First-principles data

r2SCAN+rVV10 gives a neutral Mg-on-Zr antisite in InMgRhZr (space group No. 216) (cell size N_atoms = 32) (remark: doubtful: the moment doesn't fit the electron count, so bands are partly filled on this k-mesh) a net spin moment of the cell of 1.707 μB and a largest spin moment on one atom of 0.104 μB.

revPBE predicts that tetragonal CeC2 (space group I4/mmm) has a spin moment of Ce of 0.00 μB. When it is measured, the ordered moment is 1.74 μB (tetragonal, for Ce, 4.2 K).

DFT (r2SCAN) gives alpha-AlH₆Li₃ a shear modulus of 26.1 GPa, a Young's modulus of 63.4 GPa, a Poisson ratio of 0.22, a density of 1.03 g/cm³, a hydrostatic bulk modulus of 37.1 GPa and a universal anisotropy index of 0.83. As measured, it has a density of 1.02 g/cm³ and a bulk modulus of 32 GPa (powder, synchrotron X-ray diffraction in a diamond anvil cell).

DFT (r2SCAN) gives La2PdIn (space group P4/mmm) a volume of 27.8 Å³ per atom.

DFT (r2SCAN) predicts that Ag₄Al₂Ga (space group No. 156) has an electrons per atom (filled shells, Ag 4d) of 9.8, a band centre from the Fermi level (filled shells, Ag 4d) of -5.47 eV, an electrons per atom (filled shells, Ga 4s) of 1.3, a band centre from the Fermi level (filled shells, Ga 4s) of -6.11 eV, an electrons per atom (filled shells, Ga 4p) of 2.2 and a band centre from the Fermi level (filled shells, Ga 4p) of -4.11 eV.

r2SCAN + SOC predicts that Na₄Se₅U (space group No. 87) has a r2SCAN gap with the coupling of 0.54 eV.

DFT (r2SCAN) predicts that Zr5Mn4Fe (space group P4/mmm) has a bulk modulus of 80 GPa.

r2SCAN+rVV10 gives As₄Ba₄Si (space group No. 137) a mean Bader basin volume (Ba) of 29.8 Å³, a mean Bader basin volume (Si) of 14.0 Å³ and a mean Bader basin volume (As) of 40.7 Å³.